Computed values

| Compound | Space group | measured | Theory | V0 (MLIP-relaxed structure) [Å³ per atom] | Formation energy ΔEf with structures relaxed and evaluated by a machine-learned interatomic potential [eV atom⁻¹] | ΔE_MLIP vs. competing phases (all phases MLIP-relaxed) [meV atom⁻¹] |
|---|---|---|---|---|---|---|
| LiAcBi2Te | P4/nmm | - | the learned potential PET-MAD, at its own relaxed structure and not DFT's | 31.14 | -0.983 | 36 |
| Th5Sb2O8F4 | R3m | - | the learned potential PET-MAD, at its own relaxed structure and not DFT's | 18.28 | -3.729 | 79 |
| KSb4F13 | I4 | KSb4F13 (I4/m): volume 16.42 Å³/atom (diffraction) | the learned potential PET-MAD, at its own relaxed structure and not DFT's | 16.63 | -2.504 | 77 |
| LaAcN3 | I213 | - | the learned potential PET-MAD, at its own relaxed structure and not DFT's | 15.77 | -0.930 | 266 |
| Y3Pt4In4 | Pbam | - | the learned potential PET-MAD, at its own relaxed structure and not DFT's | 21.27 | -0.907 | 139 |
| PbMo2O6 | P4/mmm | - | the learned potential PET-MAD, at its own relaxed structure and not DFT's | 13.10 | -1.937 | 82 |
| RhPtAg2Zn4 | P4/mmm | - | the learned potential PET-MAD, at its own relaxed structure and not DFT's | 14.66 | -0.334 | 25 |
| CsCaRh4Ge4 | P4/mmm | - | the learned potential PET-MAD, at its own relaxed structure and not DFT's | 21.71 | -0.711 | -13 |
| CsFe2VO6 | P21 | - | the learned potential PET-OMATPES, at its own relaxed structure and not DFT's | 19.70 | -1.869 | 139 |
| URe26Be | Pm | - | the learned potential PET-OMATPES, at its own relaxed structure and not DFT's | 14.90 | 0.058 | 98 |
| SrCuSb2 | P4/nmm | - | the learned potential PET-MAD, at its own relaxed structure and not DFT's | 26.12 | -0.593 | 39 |
| ScBe2CN | P3m1 | - | the learned potential PET-MAD, at its own relaxed structure and not DFT's | 8.67 | -0.955 | 99 |